Calculated properties

Measurements on unstrained Cu2HgSnSe4 (tetragonal, I-42m) find a = 5.825 Å and a density of 6.45 g/cm³. According to r2SCAN meta-GGA, stannite-type Cu₂HgSnSe₄ (+1% uniaxial strain parallel to [110]) has a lattice constant a of 5.894 Å, a lattice constant c of 11.40 Å, a density of 6.390 g/cm³, a mean distance to the nearest neighbour of 2.475 Å, a shortest distance from Hg to its first shell of neighbours of 2.688 Å and a longest distance from Hg to its first shell of neighbours of 2.690 Å.

At the SCAN level, monoclinic Na₂ZnGe₂S₆ [#9] shows a lattice constant a of 7.261 Å, a lattice constant b of 12.342 Å, a lattice constant c of 11.498 Å and a cell angle β of 100.43 degrees.

According to r2SCAN meta-GGA, Mg3Zr4 [P63/m] has a lattice constant a of 8.566 Å and a lattice constant c of 5.004 Å.

At the r2SCAN meta-GGA level, tetragonal YTi₂N₃ (yttrium titanium nitride) [#139] shows a lattice constant a of 3.191 Å, a lattice constant c of 13.29 Å, a density of 5.561 g/cm³, a mean distance to the nearest neighbour of 2.085 Å, a shortest distance from Y to its first shell of neighbours of 2.256 Å and a longest distance from Y to its first shell of neighbours of 2.348 Å.

According to r2SCAN meta-GGA, tetragonal VNi₅Cu₂ intermetallic [#139] (biaxial ε_∥ = +1.2%, (001) plane) has a lattice constant a of 3.599 Å, a lattice constant c of 13.56 Å, a density of 8.913 g/cm³, a mean distance to the nearest neighbour of 2.457 Å, a shortest distance from Ni to its first shell of neighbours of 2.448 Å and a longest distance from Ni to its first shell of neighbours of 2.545 Å.

At the r2SCAN meta-GGA level, InAlN2 [R-3m] (+1.2% biaxial strain in the (0001) plane) shows a lattice constant a of 3.113 Å, a lattice constant c of 15.22 Å, a density of 6.623 g/cm³, a mean distance to the nearest neighbour of 2.156 Å, a shortest distance from In to its first shell of neighbours of 2.300 Å and a longest distance from In to its first shell of neighbours of 2.300 Å.

At the r2SCAN meta-GGA level, tetragonal Sn₃Ge₃Se₅Te [#99] shows a lattice constant a of 4.177 Å, a lattice constant c of 18.02 Å, a density of 5.792 g/cm³ and a mean distance to the nearest neighbour of 2.716 Å.

At the HSE06+D3 level, monoclinic C₆FI₂N₃O₆ [#5] shows a lattice constant a of 11.07 Å, a lattice constant b of 8.756 Å, a lattice constant c of 6.378 Å, a density of 2.608 g/cm³, a mean distance to the nearest neighbour of 1.372 Å and a β of the conventional cell of 96.00 °.

At the r2SCAN meta-GGA level, Mg2SSe [R-3m] (-0.5% biaxial strain in the (0001) plane) shows a lattice constant a of 3.749 Å, a lattice constant c of 18.51 Å, a density of 3.529 g/cm³, a mean distance to the nearest neighbour of 2.642 Å, a shortest distance from Mg to its first shell of neighbours of 2.624 Å and a longest distance from Mg to its first shell of neighbours of 2.693 Å.

According to r2SCAN meta-GGA, tetragonal BeAl₂SiN₄ [#121] has a lattice constant a of 4.221 Å, a lattice constant c of 8.444 Å, a density of 3.247 g/cm³ and a mean distance to the nearest neighbour of 1.793 Å.

At the HSE06 hybrid DFT level, orthorhombic NaHCl₂ [#58] shows a lattice constant a of 5.881 Å, a lattice constant b of 6.947 Å, a density of 1.834 g/cm³, a mean distance to the nearest neighbour of 1.871 Å, a shortest distance from Cl to its first shell of neighbours of 1.549 Å and a longest distance from Cl to its first shell of neighbours of 1.549 Å.

At the r2SCAN meta-GGA level, orthorhombic Ti₂MoGe₂Si₄ [#21] shows a lattice constant a of 4.757 Å, a lattice constant b of 8.272 Å, a lattice constant c of 6.548 Å, a density of 5.791 g/cm³ and a mean distance to the nearest neighbour of 2.547 Å.

In the lab, La3S4 (I-43d) shows a = 8.7 Å (diffraction). According to PBE0, Th3P4-type La₃S₄ has a lattice constant a of 8.716 Å.

At the r2SCAN meta-GGA level, tetragonal TaNb₂W₃ intermetallic [#123] shows a lattice constant a of 3.226 Å, a lattice constant c of 9.683 Å, a density of 15.13 g/cm³, a mean distance to the nearest neighbour of 2.793 Å and a shortest distance between two atoms of 2.792 Å.

In the lab, PdTe (P63/mmc) shows a = 4.14 Å (NiAs type) and a density of 9.18 g/cm³ (kotulskite, nickeline type). At the r2SCAN meta-GGA level, kotulskite (palladium monotelluride) [#194] shows a lattice constant a of 4.184 Å, a lattice constant c of 5.736 Å, a density of 8.938 g/cm³, a mean distance to the nearest neighbour of 2.809 Å and a shortest distance between two atoms of 2.809 Å.

According to r2SCAN meta-GGA, a W(Cu) center in tetragonal cupric oxide [#131] (substitution level 1/16) has a lattice constant a of 2.906 Å, a lattice constant c of 5.204 Å, a mean distance from the doped site to its 4 nearest neighbours of 1.921 Å and a change in volume per atom of 2.392 %.

At the r2SCAN meta-GGA level, monoclinic MgSc₂CSb [#10] shows a lattice constant a of 4.340 Å, a lattice constant b of 4.568 Å and a lattice constant c of 4.561 Å.

According to r2SCAN meta-GGA, La substituting for Ti in AlB2-type TiB2 [P6/mmm] (1 in 8) has a lattice constant a of 3.076 Å, a lattice constant c of 3.423 Å, a mean distance from the doped site to its 12 nearest neighbours of 2.583 Å and a change in volume per atom of 9.448 %.

According to r²SCAN+D3(BJ), monoclinic Hf₂Sn₃Se₁₀ (hafnium tin selenide) [#12] (biaxial ε_∥ = -1.5%, (001) plane) has a lattice constant a of 13.82 Å, a lattice constant b of 3.730 Å, a lattice constant c of 14.89 Å, a density of 6.507 g/cm³, a mean distance to the nearest neighbour of 2.668 Å and a shortest distance from Se to its first shell of neighbours of 2.651 Å.

According to r2SCAN meta-GGA, Pt2Ag5Au5 [Pmmm] (-1% uniaxial strain along [010]) has a lattice constant a of 4.063 Å, a lattice constant b of 4.077 Å, a lattice constant c of 12.28 Å, a density of 15.63 g/cm³, a mean distance to the nearest neighbour of 2.858 Å and a shortest distance from Au to its first shell of neighbours of 2.833 Å.

According to r2SCAN meta-GGA, a Sn(Zr) center (3-fold site) in trigonal ZrMoCN [#143] (substitution level 1/9) has a lattice constant a of 5.361 Å, a lattice constant c of 5.902 Å, a mean distance from the doped site to its 3 nearest neighbours of 2.202 Å and a change in volume per atom of 0.399 %.